r²SCAN+rVV10 gives amorphous Ta54Mg37Hf9 oxide (remark: a learned potential made the glass) a 300 K min. thermal conductivity (Cahill-Pohl) of 0.89 W/m-K, a high-temperature limit of the Cahill-Pohl minimum thermal conductivity of 0.97 W/m-K, a longitudinal speed of sound of 4.52 km/s and a transverse speed of sound of 2.46 km/s.
r²SCAN and r²SCAN+rVV10 gives Ba2S4Ti (space group Pnma) an ε(0) of 15.1.
r²SCAN predicts that MnS2Se2TiV (space group Cm) has a ⟨q_Bader⟩(Mn) of 1.20 e, a ⟨q_Bader⟩(Ti) of 1.73 e, a ⟨q_Bader⟩(V) of 1.36 e, a ⟨q_Bader⟩(Se) of -1.04 e and a ⟨q_Bader⟩(S) of -1.11 e.
DFT-LDA predicts that Cu4PbS6Sn (space group Cm) has a density of states within about 0.4 eV of the Fermi energy of 0.396 states/eV per atom.
r²SCAN predicts that AgBaO8S2 (space group P-1) has a me* at 8° from a of 7.9 m_0 and an electron effective mass me* at 18° from c of 15 m_0.
r²SCAN predicts that YAl6 (space group P4/nbm) has an interband ε2 at 0.5 eV of 73, an interband ε2 at 0.75 eV of 75, an interband ε2 at 1 eV of 54, an interband ε2 at 1.25 eV of 47, an interband ε2 at 1.5 eV of 40 and an interband ε2 at 2 eV of 34.
HSE predicts that O vacancy in SrTiO3 (space group R-3c) (remark: further charges may be stable; By its imaginary polar vibration the perfect crystal would distort at 0 K, and these numbers are for the undistorted form) has an ε(+2/+1) − Ev of 3.40 eV, an Ec − ε(+2/+1) of 0.00 eV, an ε(+1/0) − Ev of 3.40 eV and an Ec − ε(+1/0) of 0.00 eV.
r²SCAN gives HfMoPtTi (space group F-43m) a bulk modulus B0 of 196 GPa.
r²SCAN+U shifted to the HSE06 gap gives Mn2(SO4)(OH)2 (space group C2/c) an E_onset (direct absorption, α = 1/μm) of 5.78 eV, a computed excess of the optical onset over the energy gap of 0.93 eV, an E_onset (direct absorption, α = 10/μm) of 6.46 eV, an absorption coefficient at 589 nm from direct transitions of 0.00 per μm and a η_max of an ideal 0.5 μm thick solar cell (direct transitions only) of 0.0 %.
r²SCAN+U+rVV10 predicts that Cs3TlCo2Br8 (space group P-3m1) has a distance between the nearest cobalt and bromine atoms of 2.36 Å, a distance between the nearest thallium and bromine atoms of 3.12 Å and a distance between the nearest cesium and bromine atoms of 3.45 Å.
r²SCAN gives O7SSrTa (space group Cm) (remark: the magnetic order is undecided) a net magnetic moment μ of 0.05 μ_B/atom.
r²SCAN+rVV10 gives PdTe2 (space group Pnnm) a cell volume per atom of 25.5 Å3/atom. As measured, PdTe2 (P-3m1) has a volume of 23.90 Å³/atom (113 K, diffraction).